SrHfO3 (Pnma): theory against experiment

Transverse speed of sound. Calculations give 3.56 km/s with r²SCAN. In the lab it is 3531 m/s, or 3.531 km/s (orthorhombic perovskite, ceramic, 298 K, 91% dense, ultrasonic pulse-echo).

Formation energy. Calculations give -3.674 eV/atom with optB88-vdW, -3.559 eV/atom with rev-vdW-DF2, -3.652 eV/atom with r²SCAN, -3.471 eV/atom with GGA-PBEsol, -3.65 eV/atom with r²SCAN, corrected for spin-orbit coupling, -3.665 eV/atom with LAK, -3.459 eV/atom with HSE, -3.711 eV/atom with LDA, -3.33 eV/atom with GGA-PBE, -3.48 eV/atom with PBE0, -3.558 eV/atom with MACE-MPA-0 (machine-learned potential), -3.575 eV/atom with optB86b-vdW, -3.698 eV/atom with r²SCAN+D4 and -3.723 eV/atom with vdW-DF2. Measurements give -1784 kJ/mol, or -3.697 eV/atom (formation enthalpy, 298 K, Kubaschewski's thermochemical tables).

Thermal expansion at 300 K. Calculations give 7.8 10⁻⁶/K with r²SCAN, quasi-harmonic to first order and 7.9 10⁻⁶/K with r²SCAN. Measurements give 11.3 10⁻⁶/K (mean coefficient, undoped, dilatometry and HT-XRD).

Longitudinal speed of sound. Calculations give 6.22 km/s with r²SCAN. Measurements give 6118 m/s, or 6.118 km/s (orthorhombic perovskite, ceramic, 298 K, 91% dense, ultrasonic pulse-echo).

Density. Calculations give 7.73 g/cm³ with SCAN, 7.775 g/cm³ with GGA-PBEsol, 7.64 g/cm³ with r²SCAN, 7.68 g/cm³ with r²SCANh, 7.73 g/cm³ with r²SCAN0, 7.48 g/cm³ with GGA-PBE, 7.71 g/cm³ with r²SCAN+rVV10 and 7.64 g/cm³ with HSE. Measurements give 7.6 g/cm³ (orthorhombic perovskite).

Lattice thermal conductivity at 300 K. Calculations give 4.42 W/(m K) with Boltzmann equation in the hybrid HSE06, 4.5 W/(m K) with r²SCAN and 4.42 W/(m K) with Boltzmann equation in the hybrid HSE06, by the Boltzmann equation in HSE06. Measurements give 4.54 W/(m K) (thermal conductivity, orthorhombic perovskite, ceramic, 298 K, 91% dense, laser flash) and 5.2 W/(m K) (thermal conductivity, perovskite, polycrystal, 298 K).

Debye temperature. Calculations give 492 K with r²SCAN. Experiment gives 490 K (orthorhombic perovskite, ceramic, from elastic constants, 91% dense, ultrasonic pulse-echo).

Young's modulus. Calculations give 243 GPa with r²SCAN, 245 GPa with HSE and 245 GPa with r²SCAN+rVV10. In the lab it is 219.8 GPa (polycrystal), 220 GPa (perovskite, polycrystal, 91% dense) and 194 GPa (perovskite).

Static dielectric constant. Calculations give 29.5 with r²SCAN and 29.22 with GGA-PBEsol. Measurements give 31 (ceramic, at 1 MHz).

Heat capacity at 300 K. Calculations give 103.5 J/(K mol SrHfO3) with r²SCAN and 103.5 J/(K mol SrHfO3) with r²SCAN, quasi-harmonic to first order, at constant pressure, with the electrons' part, if any. Measurements give 103.9 J/(mol K) (heat capacity, 300 K).